Computed values

HSE06 hybrid DFT run on tetragonal PbZr3O8 [I-42m], (001)-oriented surface, outermost layer 2 O, subsurface 2 Zr, from the bulk band edges finished: VBM depth below vacuum = 8.74 eV
r²SCAN+rVV10 run on tetragonal SrYBi [I4/mmm] finished: local magnetic moment on Y = 0.41 μB
r2SCAN meta-GGA run on ZrTiN2 [P4/mmm], at 300 K finished: median free path of the heat carriers = 73 nm, v_median of heat-carrying phonons = 4.4 km/s, median heat-carrier lifetime = 16 ps
r2SCAN meta-GGA run on tetragonal Zr5AlSn2 [I4/mcm] (remark: the magnetic order is undecided) finished: net magnetization = 0.06 μB/atom
r2SCAN meta-GGA run on Fe5Ni2Ir [I4/mmm] finished: mean Bader charge on iron atoms = 0.36 e, mean Bader charge on nickel atoms = -0.29 e, mean Bader charge on iridium atoms = -1.22 e
DFT (PBEsol) run on orthorhombic La3NbO7 [Pnma] finished: volume per atom = 14.8 A^3/atom; vs measured: volume 14.94 Å³/atom (diffraction)
r2SCAN meta-GGA run on hexagonal Ca6Pd2Si [P-62m] finished: shear modulus G = 15.3 GPa, elastic modulus (E) = 40.8 GPa, Poisson's ratio (μ) = 0.33, mass density = 3.23 g/cc, bulk modulus (K) = 40.2 GPa, universal anisotropy = 1.2
r2SCAN meta-GGA run on orthorhombic Y12Co5Ag [Immm] finished: Vzz(Ag) = 2.66 ×10²¹ V/m², electric field gradient asymmetry η at the silver nucleus = 0.31
rev-vdW-DF2 run on A15 Cr3Pt finished: density of states within about 0.4 eV of the Fermi energy = 1.385 states/eV per atom
optB88-vdW run on CoSi [C2/m] finished: calculated VBM–CBM gap = 0.00 eV
HSE06+SOC run on InGaAs (In fraction 0.5625)/Al0.5Ga0.5As0.75Sb0.25 heterostructure, (001) orientation, at the in-plane lattice constant of InP finished: conduction band offset ΔEc (positive if lower in In0.5625Ga0.4375As) = 0.801 eV, valence band offset ΔEv (positive if lower in Al0.5Ga0.5As0.75Sb0.25) = -0.043 eV, calculated Eg(In0.5625Ga0.4375As) = 0.601 eV, calculated Eg(Al0.5Ga0.5As0.75Sb0.25) = 1.359 eV
HSE06 hybrid DFT run on rhombohedral Tl2PbInBr6 [R3] finished: calculated VBM–CBM gap = 0.46 eV
r2SCAN meta-GGA run on cubic Co17Ni12 [I-43m] finished: volume per atom = 10.8 A^3/atom
r2SCAN meta-GGA run on ZnCrF6 [R-3], -2.4% uniaxial strain along [0001] finished: volume per atom = 12.0 A^3/atom
r2SCAN meta-GGA run on orthorhombic La3IrAu [Pnma] finished: formation energy per atom = -0.77 eV atom⁻¹
HSE06+SOC run on hexagonal cesium platinide (Cs2Pt) [P63/mmc], p-type conduction (remark: The holes are so heavy that they may hop rather than move in bands, which the calculation assumes) finished: maximum PF/τ at 300 K = 15 ×10¹⁰ W/(m K² s), maximum PF/τ at 600 K = 17 ×10¹⁰ W/(m K² s), maximum PF/τ at 900 K = 16 ×10¹⁰ W/(m K² s)